DFT results

Q: What does r2SCAN+rVV10 give for titanium ditelluride (Cmce, No. 64)?
A: The DOS within ~0.2 eV of EF is 0.426 states/eV per atom.

Q: What does DFT (r2SCAN) give for ScPd2Si (Cmcm, No. 63)?
A: The ε′(633 nm) is 3.5 and the imaginary part of the dielectric function at 633 nm is 18.

Q: What does r2SCAN+rVV10 give for C5H7N11O6 (P-1, No. 2)?
A: The hole effective mass mh* at 17° from [010] is 9.5 m_e and the hole effective mass mh* at 19° from [001] is 16 m_e.

Task: estimate the r2SCAN+rVV10 result for BiTeSe (C2/m, No. 12).
Answer: convex hull distance ΔE_hull 43 meV/atom, E_coh per atom 2.87 eV atom⁻¹, theoretical density 7.41 g/cm^3 and formation energy E_f calculated with spin–orbit coupling (SOC) -0.212 eV atom⁻¹

Q: What does rVV10 give for Na2MoBr6 (R-3, No. 148) (-3% uniaxial strain along [11-20])?
A: The lowest zone-centre optic mode frequency (negative when imaginary) is 31.35 1/cm.

Task: estimate the r2SCAN+U result for Fe2(O2)F5 (Imma, No. 74).
Answer: O–O nearest-neighbor distance 1.23 Å and Fe–F nearest-neighbor distance 1.93 Å

Task: estimate the r2SCAN with HSE06 band edges result for C on the P site (CP) in HgPbP14 (Pnma, No. 62) (site 4c at 0.09 0.25 0.39) (remark: further charges may be stable).
Answer: acceptor ionization energy (0/−1) 0.67 eV and (0/−1) acceptor level below the conduction band 1.37 eV

Task: estimate the DFT-PBEsol result for YCuOSe (P4/nmm, No. 129) (remark: without LO-TO splitting).
Answer: highest-frequency Γ mode without LO–TO splitting 525 1/cm

Q: What does DFT (r2SCAN) give for La2Co2Cu (Immm, No. 71)?
A: The Vzz(La) is 9.88 ×10²¹ V/m², the η of the EFG at La is 0.59, the absolute value of eQV_zz/h at the lanthanum nucleus is 49.2 MHz, the frequency of the uppermost La NQR line is 10.2 MHz, the Vzz(Co) is -2.78 ×10²¹ V/m² and the η of the EFG at Co is 0.50.

Task: estimate the DFT (r2SCAN) result for EuCdP2O7 (P-1, No. 2).
Answer: plasma frequency ωp 0.72 eV, root mean square (RMS) electron velocity on the Fermi surface 1.22 ×10⁵ m/s, product of resistivity and mean free path 278 ×10⁻¹⁶ Ω m², minimum plasma energy ħω_p 0.65 eV, largest principal plasma frequency 0.76 eV and ρ0λ along the best axis 250 ×10⁻¹⁶ Ω m²

Q: What does DFT (r2SCAN) give for amorphous Ni57Fe33B10 (remark: a learned potential made the glass)?
A: The density (d) is 8.244 g/cm^3, the mean coordination number is 12.267, the average bond distance is 2.469 Å and the ΔE_form is 0.010 eV atom⁻¹.

Task: estimate the r2SCAN+rVV10 result for Al2Te2Se (Imm2, No. 44) (at 300 K).
Answer: lattice thermal conductivity κL 6.8 W/mK, isotopically pure lattice thermal conductivity 7.0 W/mK, lattice thermal conductivity at a grain size of 100 nm 4.2 W/mK, phonon thermal diffusivity 5.3 mm²/s, volumetric heat capacity at constant volume 1.27 MJ/(m³ K) and heat-capacity-weighted mean anharmonic linewidth relative to frequency (%) 0.82

Q: What does r2SCAN with HSE06 band edges give for an O vacancy (VO) in Zn2AlO2N (Cmc21, No. 36) (remark: further charges may be stable)?
A: The (+2/0) transition level above the valence band is 1.53 eV and the (+2/0) transition level below the conduction band is 1.78 eV.

Q: What does DFT-PBEsol give for Hf2CoZnGe2 (P3m1, No. 156)?
A: The intrinsic resistivity at 300 K is 106.0 μΩ-cm.

Q: What does r2SCAN+U give for the (110) facet of CaNiSi2O6 (C2/c, No. 15) (O (out of SiO2) termination above SiO (out of SiO2) and O)?
A: The occupied surface-state level above the bulk VBM is 0.61 eV, the lowest empty surface level below the bottom of the conduction band is 1.20 eV and the mean of the two principal surface stresses (tension positive) is 2.2 N/m.

Q: What does DFT (r2SCAN) give for Ti4FeCo (Cmmm, No. 65)?
A: The volume dependence of the magnetic moment, ∂ln m/∂ln V is 3.22 and the bulk modulus −V(∂P/∂V) is 133 GPa.

Q: What does DFT (r2SCAN) give for HfPdCuZn (F-43m)?
A: The orbital-resolved DOS at EF for Hf 5d (eV⁻¹ per Hf atom) is 1.30, the orbital-resolved DOS at EF for Pd 4d (eV⁻¹ per Pd atom) is 0.24, the orbital-resolved DOS at EF for Cu 3d (eV⁻¹ per Cu atom) is 0.17 and the orbital-resolved DOS at EF for Zn 3d (eV⁻¹ per Zn atom) is 0.011.

Task: estimate the DFT-PBEsol result for ReNi4Pd2Zn (P-4m2, No. 115).
Answer: mean atomic volume 12.2 Å³ per atom

Task: estimate the DFT (r2SCAN) result for niobium diantimonide (C2/m, No. 12).
Answer: stiffness matrix element C46 9.6 GPa

Q: What does r2SCAN shifted to the HSE06 gap give for K2HgAcF8 (P-1, No. 2)?
A: The refractive index at 589 nm in a direction 43° from the b axis is 1.51, the n(589 nm) at 29° from c is 1.77 and the principal refractive index at 589 nm (41° from a) is 1.81.

Task: estimate the DFT (r2SCAN) result for CeNiAl (P-62m).
Answer: G-modulus 42.4 GPa, modulus of elasticity 111 GPa, Poisson's coefficient ν 0.31, theoretical density 6.84 g/cm^3, bulk modulus −V(∂P/∂V) 93.3 GPa and AU 0.79

Task: estimate the DFT (r2SCAN) result for Sc2Ni4Zn3 (Cmce).
Answer: imaginary part of the interband dielectric function at 0.5 eV 107, imaginary part of the interband dielectric function at 0.75 eV 76, imaginary part of the interband dielectric function at 1 eV 44, imaginary part of the interband dielectric function at 1.25 eV 33, imaginary part of the interband dielectric function at 1.5 eV 29 and imaginary part of the interband dielectric function at 2 eV 19

Q: What does r2SCAN+rVV10 give for a neutral C vacancy (VC) in C6H8CdCl2N2 (P21/m, No. 11) (site 4f at 0.21 0.16 0.52, C-rich)?
A: The change in total magnetization is 0.0 Bohr magnetons.

Q: What does PET-OMAD-S (machine-learned potential) give for ferroelectric LiNbO3 (R3c)?
A: The mean atomic volume is 10.5 Å³ per atom.
When LiNbO3 (R3c) is measured, the volume is 10.55 Å³/atom (diffraction).

Q: What does DFT (r2SCAN) give for lanthanum yttrium oxide (P-3m1, No. 164) (at 2.5 GPa)?
A: The mean atomic volume is 14.7 Å³ per atom.

Task: estimate the DFT (r2SCAN) result for Sr2IrCuGa4 (Amm2, No. 38).
Answer: abs. cross section per particle volume (small sphere in water, 400–700 nm) 24 μm²/μm³ and abs. cross section per particle volume (small sphere in water, 700–1350 nm) 5.4 μm²/μm³

Q: What does r2SCAN with HSE06's shift give for amorphous Sn65Ga23Al12 oxide (remark: a learned potential made the glass)?
A: The refractive index n at λ = 633 nm is 1.993.

Task: estimate the WC result for the (001) facet of cadmium hexafluorozirconate (Fm-3m, No. 225) (8.4 Å film).
Answer: theoretical smallest direct gap 5.522 eV

Q: What does DFT (r2SCAN) give for Pd2VAl (P4/mmm, No. 123)?
A: The Neel temperature is 542 K, the magnetic transition temperature from mean-field theory (MFT) is 798 K, the paramagnetic Curie temperature θp is -950 K, the magnon band width is 216 meV, the max. magnon speed is 73 km/s and the minimum spin-wave velocity is 58 km/s.

Task: estimate the r2SCAN + SOC result for AgMnTe3 (R-3, No. 148).
Answer: orbital moment per Mn atom (M ∥ c) 0.058 Bohr magnetons, Ag orbital moment for magnetization along the a axis 0.005 Bohr magnetons and Mn orbital moment for magnetization along the a axis 0.053 Bohr magnetons

Q: What does DFT (r2SCAN) give for La2MnPd4As3 (P-4m2, No. 115)?
A: The Pd 4d electron count per atom (filled states) is 9.3, the normalized first moment of the occupied Pd 4d projected density of states about EF is -3.53 eV, the As 4s electron count per atom (filled states) is 1.6, the normalized first moment of the occupied As 4s projected density of states about EF is -11.67 eV, the As 4p electron count per atom (filled states) is 3.7 and the normalized first moment of the occupied As 4p projected density of states about EF is -3.74 eV.

Task: estimate the hybrid DFT (HSE06) result for InTeS (Pc, No. 7).
Answer: theoretical smallest direct gap 1.19 eV